DFT results

According to r²SCAN+D4, Rb2AsOF5 (space group I4mm) has an average electronic part of the relative permittivity of 2.061, an isotropically averaged refractive index n(λ → ∞) of 1.436 and a birefringence n∥ − n⊥ relative to the optic axis of 0.013. According to r2SCAN, intermetallic Ca12Zn6Al (space group Im-3) has a ΔEf of -0.17 eV atom⁻¹. According to r2SCAN, ordered Mg0.5Zn0.5O (space group Pna21) has a square root of the per-axis mean-square displacement (MSD) of Mg at 0 K of 0.050 Å, a square root of the per-axis mean-square displacement (MSD) of Zn at 0 K of 0.042 Å and a square root of the per-axis mean-square displacement (MSD) of O at 0 K of 0.054 Å. According to HSE06, chromium vanadate (space group Pmn21) has a theoretical band-gap energy of 1.76 eV. Measurements on CrVO4 (Cmcm) find an optical gap of 2.62 eV (from a Tauc plot for direct transitions, at room temperature, by optical absorption, on a pressed polycrystalline pellet). At the revTPSS level, intermetallic NiCo2Al3 (space group I4/mmm) shows a total magnetic moment per atom of 0.19 μB/atom. According to r²SCAN with HSE06 band edges, Be vacancy in ZnBe2S3 (space group Fdd2) (site 8a at 0 0 0.5) (remark: further charges may be stable) has an emission FWHM at 300 K for electron capture in charge state -1 of 0.41 eV. According to r2SCAN, TaNb4C5 (space group Immm) has a plasma frequency ωp of 7.30 eV, a root mean square (RMS) electron velocity on the Fermi surface of 8.18 ×10⁵ m/s, a product of electrical resistivity ρ and carrier mean free path λ of 7.74 ×10⁻¹⁶ Ω m², a minimum unscreened plasma frequency of 7.08 eV, a maximum plasma frequency of 7.62 eV and a product of resistivity and electron mean free path along the most favourable axis of 7.05 ×10⁻¹⁶ Ω m². At the r2SCAN level, olivine-type Mg2SiSe4 shows a ν of the strongest IR band of 250 cm-1, an intensity of the strongest IR band of 375 km/mol, a sum of IR intensities of 2621 km/mol and a largest ωLO among the polar modes of 471 cm-1.